Computed values

1. Np₃InRb₂O₁₂ (C2/m, no. 12): r2SCAN+U volume per atom 18.2 Å^3/atom
2. Pt₃TeSe₅ (R3, no. 146): LDA volume per atom 20.4 Å^3/atom
3. C₃₆H₃₂O₄ (P1̄, no. 2), at 3 GPa: rVV10 volume per atom 7.9 Å^3/atom [observed: C36H32O4 (P-1) at ambient pressure: volume = 9.74 Å³/atom (293 K, diffraction)]
4. tetragonal Cr₂B: PBEsol volume per atom 9.1 Å^3/atom [observed: volume = 9.67 Å³/atom (diffraction)]
5. USr₂K₃O₆ (C2/m, no. 12): r2SCAN+U volume per atom 17.6 Å^3/atom
6. Mn₂CaSr₃O₅S₂ (I4̄m2, no. 119): r²SCAN volume per atom 16.6 Å^3/atom
7. In2CS (P-4m2): PET-OMat-S (machine-learned potential) volume per atom 21.3 Å^3/atom
8. KGaSe2 (C2/c), +0.8% biaxial strain in the (001) plane: r²SCAN volume per atom 30.7 Å^3/atom
9. Ni₂Ir₃Co₃Si₄ (I4̄2m, no. 121): HSE06 volume per atom 13.0 Å^3/atom
10. Ag₂SrS₂ (P3̄m1, no. 164): r²SCAN volume per atom 22.3 Å^3/atom
11. Pt₃RhNb₄ (C2/m, no. 12): r²SCAN volume per atom 16.0 Å^3/atom
12. AuRh₂La₂Si₃ (Amm2, no. 38): r²SCAN volume per atom 19.5 Å^3/atom
13. SnIr₆Hf (Cmmm, no. 65), Cmmm order: PET-MAD-S 1.6 (machine-learned potential) volume per atom 15.4 Å^3/atom
14. Pt4Cu3 (R3): EAM (force field) volume per atom 13.1 Å^3/atom
15. PuCu₂Cs₂O₆ (R3̄m, no. 166): r²SCAN volume per atom 17.8 Å^3/atom
16. V₄O₃F₉ (P1, no. 1): r2SCAN+U volume per atom 12.5 Å^3/atom
17. Al₁₂IrSc₄ (Im3̄m, no. 229): r²SCAN volume per atom 17.2 Å^3/atom
18. Ag₈TeF₆ (R3̄, no. 148): SevenNet-0 (machine-learned potential) volume per atom 16.3 Å^3/atom
19. Y7ZrW4N16 (P-1): r²SCAN volume per atom 15.2 Å^3/atom
20. V₂HfC₂ (R3̄m, no. 166): PBEsol volume per atom 11.4 Å^3/atom
21. PbCdSnS3 (P3m1), +1.5% biaxial strain in the (0001) plane: PBEsol volume per atom 23.3 Å^3/atom
22. GeSi₇ (P4̄3m, no. 215): r²SCAN volume per atom 20.4 Å^3/atom
23. Cu₂Fe₄Ti₅Sc (I4/mmm, no. 139): MACE-MPA-0 (machine-learned potential) volume per atom 13.7 Å^3/atom
24. IrLiS₂ (P3̄m1, no. 164): HISS volume per atom 15.7 Å^3/atom
25. ZrHfO₄ (Pc, no. 7), -1% biaxial strain in the (001) plane: PET-OMat-S+D3(BJ) (machine-learned potential) volume per atom 11.1 Å^3/atom
26. Dy2Fe2Si2C (C2/m): r²SCAN volume per atom 15.6 Å^3/atom
27. TiNbRu4Co2 (Pmm2): SevenNet-0 (machine-learned potential) volume per atom 13.8 Å^3/atom
28. Fe₂CuKO₄ (P6̄m2, no. 187): r2SCAN+U volume per atom 12.0 Å^3/atom
29. ZrLu₂N₃ (P3̄m1, no. 164): PBEsol volume per atom 12.5 Å^3/atom
30. Zr₃Sc₂N₄ (P3̄m1, no. 164): r²SCAN volume per atom 13.1 Å^3/atom
31. TiTa₂Si₂C₅ (P3m1, no. 156): HSE06 volume per atom 12.3 Å^3/atom
32. Al₆CoBa (P4/mmm, no. 123): r²SCAN volume per atom 19.7 Å^3/atom